{"compound": "Al₅Pd₆", "space_group": "Immm, orthorhombic", "method": "revTPSS", "magnetization M [μB/atom]": 0.00}
{"compound": "Pt₃RhNi₂", "space_group": "Cmmm, orthorhombic", "method": "r²SCAN", "magnetization M [μB/atom]": 0.68}
{"compound": "Ga₂CoMn", "space_group": "P4/mmm, tetragonal", "experiment": "Ga2CoMn (Fm-3m): saturation moment per atom 0.335 μB (5 K, magnetometry)", "method": "r²SCAN", "magnetization M [μB/atom]": 0.65}
{"compound": "AuNi₅", "space_group": "P4/mmm, tetragonal", "method": "HSE", "remark": "doubtful: the run may have ended in a false, metastable or unconverged electronic or spin state", "magnetization M [μB/atom]": 0.76}
{"compound": "UNaK₂Se₄", "space_group": "P2/m, monoclinic", "method": "r2SCAN+rVV10", "magnetization M [μB/atom]": 0.00}
{"compound": "NiMn₂Hf₃", "space_group": "P4/mmm, tetragonal", "method": "r²SCAN", "magnetization M [μB/atom]": 0.02}
{"compound": "SnTiNaCl₆", "space_group": "C2/c, monoclinic", "method": "r2SCAN+U+rVV10", "magnetization M [μB/atom]": 0.00}
{"compound": "Th2Ni5B4", "space_group": "C2/m", "method": "r²SCAN", "magnetization M [μB/atom]": 0.00}
{"compound": "NaCaVCl6", "space_group": "P-31c", "method": "r2SCAN+U+rVV10", "magnetization M [μB/atom]": 0.22}
{"compound": "ReAg₂Cl₆", "space_group": "R3̄, rhombohedral", "method": "r2SCAN+rVV10", "magnetization M [μB/atom]": 0.00}
{"compound": "Pd₉NiFe₂", "space_group": "P4/mmm, tetragonal", "method": "r²SCAN", "magnetization M [μB/atom]": 0.90}
{"compound": "Fe4Ni7Ir", "space_group": "P-1", "method": "r²SCAN", "magnetization M [μB/atom]": 1.45}
{"compound": "Ni₂Cs₃Cl₈", "space_group": "C2, monoclinic", "method": "r2SCAN+U+rVV10", "magnetization M [μB/atom]": 0.00}
{"compound": "Al₂Si₈C₉O", "space_group": "Pmc2₁, orthorhombic", "method": "r2SCAN+rVV10", "magnetization M [μB/atom]": 0.00}
{"compound": "VGa₄LiO₈", "space_group": "C2/m, monoclinic", "method": "r2SCAN+U", "magnetization M [μB/atom]": 0.00}
{"compound": "BiLiTe₂", "space_group": "Fdd2, orthorhombic", "method": "r2SCAN+rVV10", "magnetization M [μB/atom]": 0.00}
{"compound": "CuGd₂O₄", "space_group": "I4/mmm, tetragonal", "method": "HSE", "magnetization M [μB/atom]": 1.99}
{"compound": "NiLaSb", "space_group": "F4̄3m, cubic", "method": "r²SCAN", "magnetization M [μB/atom]": 0.00}
{"compound": "dehydrated dioptase (CuSiO₃)", "method": "r2SCAN+U", "magnetization M [μB/atom]": 0.00}
{"compound": "Au₂GeTe₂S", "space_group": "Cmc2₁, orthorhombic", "method": "HSE06+D3", "magnetization M [μB/atom]": 0.00}
{"compound": "Fe₂Li₂Si₄O₁₁", "space_group": "P1̄, triclinic", "method": "r2SCAN+U", "remark": "the magnetic order is undecided", "magnetization M [μB/atom]": 0.42}
{"compound": "Ti3VS6", "space_group": "R-3", "method": "r²SCAN", "magnetization M [μB/atom]": 0.00}
{"compound": "MnLi₂GeCl₆", "space_group": "R3, rhombohedral", "method": "r2SCAN+U", "magnetization M [μB/atom]": 0.00}
{"compound": "Sr2Bi2ZnTi3O12", "space_group": "Cm", "method": "r2SCANh", "magnetization M [μB/atom]": 0.00}
{"compound": "CoPdRu", "space_group": "P3m1, trigonal", "method": "TM", "magnetization M [μB/atom]": 0.68}
{"compound": "Zn₁₁FeZr", "space_group": "C2/m, monoclinic", "method": "r²SCAN", "magnetization M [μB/atom]": 0.00}
{"compound": "Pt₅Ni₇", "space_group": "Pmmm, orthorhombic", "method": "r²SCAN", "magnetization M [μB/atom]": 0.67}
{"compound": "NiBiO₂F", "space_group": "Cc, monoclinic", "method": "r2SCAN+rVV10", "magnetization M [μB/atom]": 0.00}
{"compound": "InCa₂PN₄", "space_group": "Pmn2₁, orthorhombic", "method": "r²SCAN", "magnetization M [μB/atom]": 0.00}
{"compound": "Ti4V3", "space_group": "R-3m", "method": "GGA-PBEsol", "magnetization M [μB/atom]": 0.00}
{"compound": "YIn2S4", "space_group": "Imma", "method": "r2SCAN+rVV10", "magnetization M [μB/atom]": 0.00}
{"compound": "Zn₈ZrSc₃", "space_group": "P3m1, trigonal", "method": "r²SCAN", "magnetization M [μB/atom]": 0.19}